DFT results

Formula & Symmetry & Case & Functional & Remark & Result & measured \\
\hline
Au3 Mg2 Sc1 & P4/mmm & - & DFT (r2SCAN) & - & Drude plasma energy ħΩ_p 6.42 eV; vF,rms 8.50 ×10⁵ m/s; interconnect figure of merit ρλ 10.9 ×10⁻¹⁶ Ω m²; ħω_p,min 5.98 eV; ħω_p (max) 6.62 eV; resistivity × MFP along the best axis 10.1 ×10⁻¹⁶ Ω m² & - \\
Hf1 Ni2 Pt1 & Cmcm & - & DFT (r2SCAN) & - & average QTAIM charge of Hf 1.78 e; average QTAIM charge of Ni -0.28 e; average QTAIM charge of Pt -1.22 e & - \\
Mo2 S6 W1 & P3m1 & - & r2SCAN+rVV10 and r2SCAN & - & Raman shift Δν̃ of the most intense peak 384 cm⁻¹; percent area of the most intense Raman band 24; absolute Raman efficiency of the dominant peak 800 ×10⁻⁹ per cm per sr; combined scattering efficiency of all Raman-active modes 3300 ×10⁻⁹ per cm per sr; average electronic permittivity εel 10.83 & - \\
antiferrodistortive SrTiO3 & - & O self-interstitial (O_{i}) & r2SCAN with HSE06 band edges & further charges may be stable; By its imaginary polar vibration the perfect crystal would distort at 0 K, and these numbers are for the undistorted form & E_ZPL (hole capture, initial charge -2) 1.77 eV; mean phonon energy Eph for capture of a hole by the -2 charge state 43 meV; HR factor S, lower limit (h⁺ capture, charge state -2) 26.6; classical activation energy for non-radiative capture of a hole by the defect with charge -2 0.09 eV; PL peak position for radiative hole capture by the -2 charge state 0.63 eV & - \\
Cs2Na2BaF7 & C2/m & - & DFT (r2SCAN) & - & density of states at the Fermi energy 0.45 per eV per atom & - \\
ZrCl3 & C2/m & - & r2SCAN+rVV10 & - & density-of-states mass md* for holes 4.3 mₑ; effective density of states in the valence band at 300 K 2.2e+20 per cm³ & - \\
Al2CrO5 & C2/c & - & r2SCAN+U & - & mean combined spin moment of each Cr atom and the polarization it induces 2 μ_B & - \\
Au1 Ca1 In5 & P4/mmm & - & DFT (r2SCAN) & - & modulus of rigidity 15.0 GPa; Young's modulus 41.0 GPa; Poisson's ratio 0.37; mass density 7.73 g cm⁻³; bulk modulus of elasticity 52.7 GPa; universal elastic anisotropy index 1.2 & - \\
alpha-quartz SiO2 & P3221 & complex of Ga incorporated on the Si sublattice and B incorporated on the Si sublattice (GaSi–BSi) & hybrid DFT (HSE06) & - & binding energy (B_{Si}^0 + Ga_{Si}^- -> (B_{Si}-Ga_{Si})^-, positive = bound) 0.75 eV; binding energy (B_{Si}^- + Ga_{Si}^- -> (B_{Si}-Ga_{Si})^2-, positive = bound) -0.99 eV & - \\
double perovskite Ba2NiWO6(111) surface & - & - & r2SCAN+U+rVV10 & may be polar & specific surface energy 1.9 J/m^2 & - \\
Y2Be2SiO7 & P-421m & at 600 K & DFT (r2SCAN) & - & κL along a in a single 100 nm grain 3.5 W/(m K); κL along b in a single 100 nm grain 3.5 W/(m K); phonon thermal conductivity in the c direction inside one 100 nm grain 2.6 W/(m K) & - \\
Cu1 Ti1 Zr1 & Cm & - & DFT (PBEsol) & - & volume per atom 17 Å³ per atom & - \\
Y5Ga2Sb2 & Cmce & - & r2SCAN+rVV10 & - & principal EFG component Vzz at the Ga site 5.61 ×10²¹ V/m²; asymmetry parameter η of the Ga EFG tensor 0.05; Ga quadrupolar coupling magnitude 23.2 MHz; highest nuclear quadrupole resonance frequency of gallium 11.6 MHz; principal EFG component Vzz at the Sb site 1.90 ×10²¹ V/m²; asymmetry parameter η of the Sb EFG tensor 0.72 & - \\
SnZnCrSe4 & Imma & Ge substituting for Sn, 1 in 4 & DFT (r2SCAN) & - & DOS near EF (about ±0.4 eV) 0.303 states/eV per atom; spin polarization P close to the Fermi level 33.82 %; net spin magnetic moment per cell 11.48 μ_B; largest local magnetic moment (spin contribution) 3.113 μ_B & - \\
non-crystalline SnO2–In2O3–Ga2O3 (68.4 mol% SnO2, 17.1 mol% In2O3, 14.5 mol% Ga2O3) & - & - & r2SCAN+rVV10 & a learned potential made the glass & Cahill–Pohl κ_min at 300 K 0.96 W/(m K); high-temperature minimum thermal conductivity (Cahill model) 1.1 W/(m K); vL 5.24 km/s; transverse sound velocity 2.70 km/s & - \\
C1 Co2 Fe1 In1 & P4/mmm & - & DFT (r2SCAN) & - & magnetic moment at the Fe site 2.16 μ_B; magnetic moment at the Co site 1.02 μ_B; magnetic moment at the In site -0.06 μ_B; magnetic moment at the C site -0.04 μ_B & - \\
O6 Ti1 Zr2 & P-1 & - & DFT (r2SCAN) & - & B0 186 GPa & - \\
Ge2Si & Imma & - & DFT (r2SCAN) & - & ΔHf 0.0 eV atom⁻¹ & - \\
Cu4 Mn1 Pd3 & I4/mmm & - & r2SCAN + SOC & - & m_orb(Cu) for M ∥ c 0.004 μ_B; Cu orbital moment for magnetization along the a axis 0.004 μ_B & - \\
P6 S18 Zn4 & C2/m & As incorporated on the S sublattice (AsS), atomic position 4i: 0.4, 0, 0.12 & hybrid DFT (HSE06) & - & (+/0) thermodynamic transition level above the valence band edge 0.57 eV; (+/0) thermodynamic transition level below the conduction band edge 2.20 eV; (0/-) thermodynamic transition level above the valence band edge 1.83 eV; (0/-) thermodynamic transition level below the conduction band edge 0.94 eV & - \\
Ga1 Ta1 Zr1 & Ima2 & - & DFT (r2SCAN) & - & 4p-projected electron count per Ga site in the occupied bands 2.5; occupied Ga 4p band center relative to the Fermi level -2.64 eV & - \\
CuMg6Ni11O18 & P1 & - & r2SCAN+U & - & ΔHf -1.8 eV atom⁻¹ & - \\
N1 Y1 & P63/mmc & mobile holes (h⁺) & HSE06 + SOC & - & max. power factor/τ (T = 300 K) 6.6 ×10¹⁰ W/(m K² s); max. power factor/τ (T = 600 K) 24 ×10¹⁰ W/(m K² s); max. power factor/τ (T = 900 K) 48 ×10¹⁰ W/(m K² s) & - \\
GdAgS2 & I41md & - & PET-OMat-S (machine-learned potential) & - & volume per atom 23 Å³ per atom & GdAgS2 (P21): volume 22.65 Å³/atom (diffraction) \\